{"compound": "cubic HfO2", "method": "HSE06 hybrid DFT", "theoretical E_g^dir [eV]": 5.41, "theoretical energy gap including spin-orbit interaction [eV]": 5.42, "theoretical SOC-corrected minimum direct gap [eV]": 5.42, "lab value": "HfO2 (amorphous): band gap = 5.7 eV (electron energy loss spectroscopy); HfO2 (monoclinic, P21/c): smallest direct gap = 5.61 eV (powder, 300 K, diffuse reflectance)"}
{"compound": "KB2BiO6", "space_group": "R-3", "method": "r2SCAN meta-GGA", "bulk modulus K [GPa]": 57}
{"compound": "triclinic C4H5ON2I", "space_group": "P-1, triclinic", "method": "r2SCAN+rVV10", "bulk modulus K [GPa]": 12}
{"compound": "tetragonal ordered MgTe0.5Se0.5", "space_group": "I-42d, tetragonal", "system": "magnesium vacancy", "method": "r2SCAN+rVV10 with HSE06 band edges", "number of unpaired electrons per defect of charge +2": 0.00, "number of unpaired electrons per defect of charge 0": 0.00, "number of unpaired electrons per defect of charge -1": 1, "number of unpaired electrons per defect of charge -2": 0.00}
{"compound": "cubic Au2CaLa", "space_group": "Fm-3m, cubic", "method": "r2SCAN meta-GGA", "Re(ε) at 633 nm": -9.2, "ε″(633 nm)": 9.4}
{"compound": "YbPdBi", "space_group": "F-43m", "system": "(110) surface, 4.7 Å film", "method": "r2SCAN meta-GGA", "WF [eV]": 3.6}
{"compound": "amorphous Al72Si28 oxynitride with 40% N", "method": "r2SCAN+rVV10", "remark": "a learned potential made the glass", "gravimetric density [g/cc]": 3.063, "elastic modulus (E) [GPa]": 189.652, "cation coordination number (mean)": 4.261, "mean bond length [Å]": 1.807, "ΔE_form [eV atom⁻¹]": -2.326}
{"compound": "orthorhombic Ga4MgPt2Y", "space_group": "Amm2, orthorhombic", "method": "r2SCAN meta-GGA", "N_4d(E_F) of Y in states/(eV·Y atom)": 0.57, "N_5d(E_F) of Pt in states/(eV·Pt atom)": 0.18, "N_4s(E_F) of Ga in states/(eV·Ga atom)": 0.041, "N_4p(E_F) of Ga in states/(eV·Ga atom)": 0.31}
{"compound": "monoclinic O20SbTi6Zr3", "space_group": "P2, monoclinic", "method": "r2SCAN meta-GGA", "E_form [eV atom⁻¹]": -3.2}
{"compound": "Rb3PtIn", "space_group": "P-6m2", "method": "r2SCAN meta-GGA", "E_form [eV atom⁻¹]": -0.2}
{"compound": "trigonal ClZr", "space_group": "P-3m1, trigonal", "method": "r2SCAN+rVV10", "remark": "metallic, and in good metals electrons carry most of the heat", "ratio of bulk to shear moduli (K/G)": 2.07, "longitudinal sound velocity v_L [km/s]": 4.04, "transverse elastic wave velocity v_t [km/s]": 2.19, "average elastic wave velocity v_m [km/s]": 2.45, "Debye temperature θ_D [K]": 259, "minimal lattice thermal conductivity (k_min) [W/m·K]": 0.59}
{"compound": "monoclinic Br2HgI2Pb", "space_group": "C2/m, monoclinic", "method": "HSE06+D3(BJ)", "lowest zone-center optical phonon frequency (negative if imaginary) [1/cm]": 20.24}
{"compound": "tetragonal Co2MnW", "space_group": "P4/mmm, tetragonal", "method": "r2SCAN meta-GGA", "EFG V_zz (W) [×10²¹ V/m²]": -10.0, "EFG asymmetry parameter η at the W site": 0.00, "EFG V_zz (Mn) [×10²¹ V/m²]": 0.46, "EFG asymmetry parameter η at the Mn site": 0.00, "magnitude of C_Q(Mn) [MHz]": 3.64, "highest nuclear quadrupole resonance frequency of manganese [MHz]": 1.09}
{"compound": "triclinic C16H14O7", "space_group": "P-1, triclinic", "method": "r2SCAN+rVV10", "2p-projected electron count per C site in the occupied bands": 2.5, "occupied C 2p band centre relative to the VBM [eV]": -5.47, "1s-projected electron count per H site in the occupied bands": 0.7, "occupied H 1s band centre relative to the VBM [eV]": -5.64, "2p-projected electron count per O site in the occupied bands": 4.3, "occupied O 2p band centre relative to the VBM [eV]": -4.50}
{"compound": "hexagonal Ag2CuMg3Y3", "space_group": "P-62m, hexagonal", "method": "DFT (PBEsol)", "theoretical bandgap energy [eV]": 0.0}
{"compound": "Nb3P", "space_group": "Pm-3n", "method": "r2SCAN meta-GGA", "average volume per atom [Å3/atom]": 16}
{"compound": "tetragonal MgNiPt2", "space_group": "I4/mmm, tetragonal", "method": "r2SCAN meta-GGA", "width of the energy range where the principal components of Re ε differ in sign [eV]": 0.00, "mean interband ε″ (800–2500 nm)": 33}
{"compound": "Pm-3m MgAu(111) on P-62m CaAgP(10-10)", "method": "r2SCAN+rVV10", "remark": "this method failed a lab check: work of separation", "work of separation per unit area [J m⁻²]": 1.83}
{"compound": "alpha-CaF2", "method": "DD-RSH-CAM", "theoretical DD-RSH-CAM minimum direct gap minus fundamental gap [eV]": 0.27}
{"compound": "tetragonal Ag2Ba2F2SSe", "space_group": "P4mm, tetragonal", "method": "r2SCAN meta-GGA", "remark": "signs depend on the cell's orientation", "r13 [pm/V]": -0.53, "r33 [pm/V]": 0.30, "r51 [pm/V]": -0.10}
{"compound": "monoclinic Pt2RhSi", "space_group": "C2/m, monoclinic", "method": "r2SCAN meta-GGA", "EFG V_zz (Rh) [×10²¹ V/m²]": -3.06, "EFG V_zz (Si) [×10²¹ V/m²]": -2.65, "EFG asymmetry parameter η at the Si site": 0.41}
{"compound": "orthorhombic CoMn", "space_group": "Cmmm, orthorhombic", "method": "r2SCAN meta-GGA", "rigidity modulus [GPa]": 87.3, "elastic modulus (E) [GPa]": 220, "Poisson's ratio": 0.26, "volumetric mass density [g/cc]": 7.98, "B [GPa]": 152, "universal anisotropy index A^U": 1.8}
{"compound": "orthorhombic AlCuZr", "space_group": "Imm2, orthorhombic", "method": "r2SCAN meta-GGA", "magnitude of C_Q(Al) [MHz]": 8.73, "highest nuclear quadrupole resonance frequency of aluminum [MHz]": 2.62}
{"compound": "hexagonal CaLiP", "space_group": "P63mc, hexagonal", "method": "r2SCAN meta-GGA", "volumetric mass density [g/cc]": 2.28, "signed distance to the hull of all other phases (positive above) [meV/atom]": 19, "E_coh [eV atom⁻¹]": 3.54}
{"compound": "hexagonal AlHNaP", "space_group": "P63mc, hexagonal", "system": "at 2.5 GPa", "method": "AK13", "one-third of the trace of the high-frequency dielectric tensor": 4.415, "orientationally averaged refractive index in the long-wavelength limit": 2.101, "Δn (n_e − n_o)": -0.419}
{"compound": "tetragonal AcCaMo2O8", "space_group": "I-4, tetragonal", "method": "r2SCAN+U", "saturation magnetisation μ_0M_s [T]": 0.069}
{"compound": "CaLa2Si6", "space_group": "P6/mmm", "method": "r2SCAN meta-GGA", "N_3d(E_F) of Ca in states/(eV·Ca atom)": 0.30, "N_5d(E_F) of La in states/(eV·La atom)": 0.56, "N_4f(E_F) of La in states/(eV·La atom)": 0.24, "N_3p(E_F) of Si in states/(eV·Si atom)": 0.36}
{"compound": "Y2Pt2Te5", "space_group": "P21/m", "method": "r2SCAN+rVV10", "magnetic moment [μB/atom]": 0.0}
{"compound": "fcc Co(110) on a monoclinic HfO2(10-1) substrate", "method": "r2SCAN+rVV10", "remark": "this method failed a lab check: work of separation", "work of separation per unit area [J m⁻²]": 2.10}
{"compound": "orthorhombic B2La3N4(121) surface", "space_group": "Immm, orthorhombic", "method": "r2SCAN meta-GGA", "WF [eV]": 1.7}
{"compound": "cubic CdO2", "method": "HSE06 hybrid DFT", "high-frequency dielectric constant ε_∞": 3.52, "refractive index": 1.88, "optical anisotropy Δn": 0.000, "below-gap reflectance": 0.093, "electronic part of the polarisability (α_el) [Å³ per formula unit]": 4.09}
{"compound": "Zr7As2P2", "space_group": "Imm2", "method": "r2SCAN meta-GGA", "3p-projected electron count per P site in the occupied bands": 3.7, "occupied P 3p band center relative to the Fermi level [eV]": -4.04}